According to r2SCAN with HSE06 band edges, YC2 on GaN(0001) (remark: this method failed its lab check) has an E_c − E_F at the interface of 0.42 eV and an E_F − E_v at the interface of 2.74 eV.
According to r2SCAN, rhombohedral NbTi3N4 (R3m) has a crystallographic density D_x of 6.16 g/cm³, an E_compound − E_competing phases of 53 meV atom⁻¹, an E_coh of 6.69 eV atom⁻¹ and an electronic density of states at the Fermi level N(E_F) of 0.41 per eV per atom.
According to rev-vdW-DF2, rhombohedral RuCuLiBr6 (R3) has a lowest photon energy hν with α ≥ 10 μm⁻¹ of 0.294 eV, a reflectance (589 nm) of 20.52 %, a n(589 nm) of 2.372, an imaginary refractive index (589 nm) of 0.753, a n(193 nm) of 2.086 and an imaginary refractive index (193 nm) of 0.764.
According to r2SCAN+rVV10, C4H5N2O3P (P21/c) has a hole effective mass along b of 1.8 mₑ and an effective mass of holes at 30° to the bc-plane normal of 8.1 mₑ.
According to G0W0@HSE06, orthorhombic Hg3Cs2S4 (Ibam) (on the r2SCAN+rVV10 structure) has a calculated E_gap of 3.52 eV. Experiment gives it an optical gap of 2.8 eV (roughly, at an unstated temperature).
At the r2SCAN level, orthorhombic Cd2MgSe2Te (Imm2) shows a lowest zone-center optical phonon frequency (negative if imaginary) of 43.50 1/cm.
According to r2SCAN+rVV10, the 121Sb Mössbauer spectrum of triclinic LiKSb2Cl8 (P-1) has a Sb Mössbauer isomer shift with respect to InSb of -7.50 mm/s, a Sb quadrupole coupling constant of 6.84 mm/s, a principal component of the electric field gradient at the antimony site of -15.6 ×10²¹ V/m² and an EFG asymmetry (Sb) of 0.63.
According to LDA, Mg3Cd3S4Te2 (P3m1) has a calculated smallest direct gap of 0.352 eV.
At the r2SCAN level, La3SnC (Pnma) shows an atomic volume of 28.3 Å3/atom.
At the r2SCAN level, ZnZrNb2O8 (P2) shows a Raman shift of the strongest line of 832 1/cm, an area percentage of the strongest Raman peak of 14, a Raman scattering efficiency of the most intense mode of 240 ×10⁻⁹ per cm per sr, a Raman efficiency summed over all modes of 1700 ×10⁻⁹ per cm per sr and an average electronic contribution to the dielectric constant of 5.13.
According to r2SCAN, hexagonal Al3Sc5Ca (P63/mcm) has a shear modulus μ of 47.7 GPa, a Young's modulus of 115 GPa, a Poisson's ratio ν of 0.20, a crystallographic density D_x of 2.86 g/cm³, a bulk modulus (K) of 63.7 GPa and a universal elastic anisotropy index of 0.06.
At the r2SCAN level, YAu3Si2 (P6/mmm) shows an atomic volume of 18.7 Å3/atom.